Calculated properties

We ran DFT-r2SCAN on ScMo₂N₃ (R32, rhombohedral) and found that its bulk modulus B is 315 GPa.
We ran DFT-r2SCAN on BaSrHfSnO₆ (F4̄3m, cubic) and found that its bulk modulus B is 169 GPa.
We ran DFT-r2SCAN on NaN₃ (Pnnm, orthorhombic) and found that its bulk modulus B is 28 GPa. Experiment gives NaN3 (C2/m) a bulk modulus of 17.56 GPa (equation of state).
When LiGeTaO5 (P21/c) is calculated with DFT-r2SCAN, the bulk modulus B is 116 GPa.
We ran DFT-r2SCAN on SrCu₂Si (Pmmn, orthorhombic) and found that its bulk modulus B is 66 GPa.
We ran DFT-r2SCAN on CsPrP₄O₁₂ (P2₁, monoclinic) and found that its bulk modulus B is 49 GPa.
When BaCoOS (Cmcm, orthorhombic) is calculated with DFT-r2SCAN, the bulk modulus B is 68 GPa.
When CaBe₂Ge₂ (P4/nmm, tetragonal) is calculated with DFT-r2SCAN, the bulk modulus B is 80 GPa.